Calculated properties

crystal; symmetry; system; functional; remark; result; lab value
ZrV2O6; Cm; -; DFT-r2SCAN; -; "rigidity modulus 72 GPa; E-modulus 188 GPa"; -
4H-SiC with an a-Si0.9Ge0.1O2 overlayer; -; -; r2SCAN with hybrid band edges; a learned potential made the glass; valence band offset (barrier for holes from the semiconductor into the insulator) 3.489 eV; -
Mg2AuGaSe4; I-42m; -; r2SCAN+rVV10; -; electron band mass 0.15 m₀; -
half-Heusler titanium cobalt antimonide; F-43m; holes; HSE06 + SOC; -; "Seebeck coefficient at 900 K and a carrier concentration of 1e+18 cm⁻³ 792 μV K⁻¹; Seebeck coefficient at 900 K and a carrier concentration of 1e+19 cm⁻³ 610 μV K⁻¹; Seebeck coefficient at 900 K and a carrier concentration of 1e+20 cm⁻³ 413 μV K⁻¹; Seebeck coefficient at 900 K and a carrier concentration of 1e+21 cm⁻³ 228 μV K⁻¹"; -
Hf4N; Pm-3m; -; DFT-r2SCAN; -; "rigidity modulus 85.5 GPa; E-modulus 216 GPa; Poisson's ratio ν 0.26; theoretical density 13.3 g/cm³; bulk modulus of elasticity 153 GPa; universal anisotropy 0.23"; -
ScSnNbO6; P42nm; holes; HSE06 + SOC; -; "highest power factor normalised by the relaxation time at 300 K 5.5 ×10¹⁰ W/(m K² s); highest power factor normalised by the relaxation time at 600 K 14 ×10¹⁰ W/(m K² s); highest power factor normalised by the relaxation time at 900 K 22 ×10¹⁰ W/(m K² s)"; -
Y2Pd4AuGe3; P-4m2; -; DFT-r2SCAN; -; cell volume per atom 18.6 Å^3/atom; -
D022 NbGa3(001) on tetragonal PbTiO3(210); -; -; r2SCAN+rVV10; -; "minimum interfacial distance 2.02 Å; dipole potential step across the interface 0.53 eV"; -
PtSbS; P2_13; -; DFT-r2SCAN; -; "pressure coefficient dω/dp of the highest optical phonon 2.6 cm-1/GPa; mode Grüneisen parameter of the highest-frequency phonon 1.01; minimum mode Grüneisen parameter for frequencies at or above 50 cm-1 -0.1; volumetric elastic modulus 110 GPa"; -
SnGe7SeTe7; P1; neutral Se on the Te site (site 6 of 7), relative to the pure elements, supercell of 32 atoms; DFT-HSE06; doubtful: it includes the strain energy of another functional's geometry; defect formation energy -0.24 eV; -
VMoIrRh; Pmmm; -; DFT-r2SCAN; -; room-temperature resistivity 14.3 μΩ cm; -
La3Ni4Zn2; C2/m; -; DFT-r2SCAN; -; "elastic tensor component C11 115 GPa; elastic tensor component C12 63.3 GPa; elastic tensor component C13 62.3 GPa; elastic tensor component C22 131 GPa; elastic tensor component C23 65.8 GPa; elastic tensor component C33 111 GPa"; -
Sc2Mn3Ir; R-3m; -; DFT-r2SCAN; doubtful: it relaxed to a cell whose proportions differ from the given one's by over 8%; cell volume per atom 16.5 Å^3/atom; -
tetragonal TiH2(112) on cubic Pd13Te3(100); -; -; r2SCAN+rVV10; -; "work of separation W_sep 2.88 J/m²; minimum interfacial distance 2.09 Å; ΔΦ (film relative to the substrate) -1.46 eV"; -
C9H14ClNO6; C2/c; -; r2SCAN+rVV10; -; "n(N 2p) per atom summed over filled states 3.5; nitrogen 2p band centre (filled states only, valence band top at zero) -6.31 eV; n(Cl 3p) per atom summed over filled states 5.7; chlorine 3p band centre (filled states only, valence band top at zero) -0.26 eV"; -
tetragonal lithium metaborate; -; -; DFT-HSE06; -; computed bandgap energy 9.21 eV; LiBO2 (P21/c): optical gap = 7.56 eV (vacuum-UV transmission cutoff)
Mg8Sn3Si; Pm-3m; -; r2SCAN shifted to the HSE06 gap + SOC; -; "coefficient of direct absorption for 589 nm light 6.6 per μm; photovoltaic efficiency limit of a 0.5 μm film from direct optical transitions 0.6 %"; -
CrO2; Pnma; (610) surface; r2SCAN+U+rVV10; -; specific surface energy 1.14 J/m²; -
Ba3NdRu2O9; P6_3/m; -; DFT-r2SCAN; -; "square root of the per-axis mean-square displacement (MSD) of Ba at 298 K 0.101 Å; square root of the per-axis mean-square displacement (MSD) of Nd at 298 K 0.066 Å; square root of the per-axis mean-square displacement (MSD) of Ru at 298 K 0.063 Å; square root of the per-axis mean-square displacement (MSD) of O at 298 K 0.107 Å"; -
vanadium pentafluoride; Cc; under 2 GPa; DFT (LDA); -; softest optical mode frequency at q = 0 (negative if unstable) 14.23 cm⁻¹; -
LaY2Al; P4/mmm; -; DFT-r2SCAN; -; "average partial charge on lanthanum by Bader partitioning -0.22 e; average partial charge on yttrium by Bader partitioning 0.97 e; average partial charge on aluminum by Bader partitioning -1.72 e"; -
BaTaF7; Pa-3; F vacancy, site 24d at 0.1 0.13 0.77, in the growth that favours it most; r2SCAN with HSE06 band edges; -; "charge-state +1 formation energy (EF at the VB maximum) -5.60 eV; charge-state 0 formation energy (EF at the VB maximum) 1.04 eV"; -
CaPtGaSn; C2/m; -; DFT-r2SCAN; -; "plasma energy 4.43 eV; rms Fermi velocity ⟨v_F²⟩^(1/2) 7.35 ×10⁵ m/s; ρλ 19.6 ×10⁻¹⁶ Ω m²; ωp,min 3.89 eV; ħω_p (max) 5.18 eV; product of resistivity and electron mean free path along the most favourable axis 14.7 ×10⁻¹⁶ Ω m²"; -
Na4SrHg3F12; Im-3; -; DFT-r2SCAN; -; "average partial charge on sodium by Bader partitioning 0.89 e; average partial charge on strontium by Bader partitioning 1.76 e; average partial charge on mercury by Bader partitioning 1.27 e; average partial charge on fluorine by Bader partitioning -0.76 e"; -